Computed values

At the DFT-r2SCAN level, Cr2SiB2 [P6_3/mmc] shows a ρ of 5.24 g cm⁻³, an E_hull (compound itself excluded from the hull) of 232 meV/atom, a cohesive energy E_c of 4.93 eV atom⁻¹ and a total DOS at the Fermi energy of 0.27 per eV per atom.
According to DFT-HSE06, RbCaSb [P4/nmm] has a computed smallest valence-to-conduction band separation at the same k-point of 2.39 eV.
At the r²SCAN+U level, CrVF6 [R-3] shows a maximum local moment m_max of 2.43 μ_B, a saturation magnetisation μ_0M_s of 0.61 T and an energetic preference for ferromagnetism over the lowest-lying alternative ordering of 2.1 meV per magnetic atom.
According to PBEsol+U, half-Heusler LiZnAs (at a pressure of 12 GPa) has an average volume per atom of 14.5 Å3/atom.
According to r²SCAN+rVV10, Sc2Cr2Se3S3 [R3] has a m_h* along the heaviest direction of 1.65 m₀, a VB1–VB2 splitting at the VBM of 0.13 eV, a smallest vertical gap to the next band up among states near the conduction band edge of 0.41 eV and a minimum energy spacing between the highest and second-highest valence bands near the band edge of 0.01 eV.
At the HSE06@PBE level, PbCl2-type BaCl2 shows a computed band gap of 6.33 eV.
At the DFT-PBE level, a nitrogen atom occupying an oxygen lattice site (NO) (site 2 of 3) in Al2O3 [R3m] (-2% equibiaxial strain parallel to (0001), N doping level 4.76%) shows an a of 2.980 angstrom, a unit cell dimension c of 17.88 angstrom, an average distance from the impurity site to the 4 nearest atoms of 2.075 angstrom and a relative change in volume per atom of 1.279 %.
According to DFT-r2SCAN, Rb2NbSbO6 [P2_1/m] has a ρ of 4.30 g cm⁻³ and a cohesive energy E_c of 4.93 eV atom⁻¹.
According to DFT-r2SCAN, RbAgS [P4/nmm] has a ρ of 4.87 g cm⁻³ and a cohesive energy E_c of 2.93 eV atom⁻¹.
According to DFT-PBEsol, MgZn2O3 [I4/mmm] (under uniaxial strain of -0.75% in the [001] direction) has an E_strain of 0.403 meV/atom.
In experiments on CuZn2GaS4 (I-42m), the volume is 19.03 Å³/atom (299 K, diffraction). According to DFT-HSE06, CuZn2GaS4 [I-4] has an average volume per atom of 19.4 Å3/atom.
At the DFT (LDA) level, a two-dimensional structure of Bi2Se2Te shows a m_h* (harmonic average over directions) of 0.673 m₀ and a mean 2D Young's modulus of 56.96 N/m.
According to PW91, HfZr2N3 [I4/mmm] has a ΔE_f of -2.01 eV atom⁻¹.
At the DFT-r2SCAN level, NaPd2In [Cmmm] (ISPIN = 1) shows an average volume per atom of 17.1 Å3/atom.
According to PET-OMAD-S (machine-learned potential), TaNbN [P4/nmm] has a compression modulus of 233 GPa.
At the DFT-r2SCAN level, orthorhombic YMnO3 [Pnma] shows a maximum altermagnetic spin splitting of 0.07 eV, an average altermagnetic spin splitting of 0.011 eV and a stabilization energy of the best altermagnetic state over the best non-altermagnetic state of 2.5 meV per magnetic atom.
According to DFT-r2SCAN, KMoO3 [Pm-3m] (remark: the magnetic order is undecided) has a maximum local moment m_max of 0.08 μ_B, a saturation magnetisation μ_0M_s of 0.03 T, a magnitude of the spin polarization at the Fermi level of 4 % and an energetic preference for ferromagnetism over the lowest-lying alternative ordering of 0.0 meV per magnetic atom.
According to DFT-PBE, Sc6SnB10 [P-6m2] (no spin) has a ρ of 4.22 g cm⁻³, a cohesive energy E_c of 6.12 eV atom⁻¹ and a total DOS at the Fermi energy of 0.40 per eV per atom.
According to DFT-r2SCAN, CaLaNi10 [P6/mmm] has a maximum local moment m_max of 0.57 μ_B, a saturation magnetisation μ_0M_s of 0.31 T, a magnitude of the spin polarization at the Fermi level of 62 % and an energetic preference for ferromagnetism over the lowest-lying alternative ordering of 12 meV per magnetic atom.
At the PET-OMat-S (machine-learned potential) level, HfCoNiSi2 [P4/nmm] (remark: without LO-TO splitting) shows a top zone-centre optical mode of 509 1/cm.
At the r²SCAN with independent particles and HSE06's gap, where absorption reaches 1 per μm level, SbI2Cl [Immm] (gap: HSE06, wavelength: 589, thickness: 500) (remark: by direct transitions alone, 0.21 eV above the indirect gap) shows a photon energy at α = 1 × 10⁴ cm⁻¹ of 1.58 eV.
Experimentally, unstrained ZrC (Fm-3m) has a volume of 12.98 Å³/atom (298 K, diffraction). According to DFT-r2SCAN, rock-salt ZrC [Fm-3m] (+2.25% biaxial strain in the (001) plane) has an average volume per atom of 13.5 Å3/atom.
According to DFT-r2SCAN, a neutral Ba vacancy in BaTiO3 [Pm] (30-atom cell, from the pure elements) (remark: doubtful: it includes the strain energy of another functional's geometry) has a formation enthalpy of 9.93 eV.
According to DFT-PBE, Tl4HfS4 [Cc] has a total magnetic moment per atom of 0.00 μ_B/atom.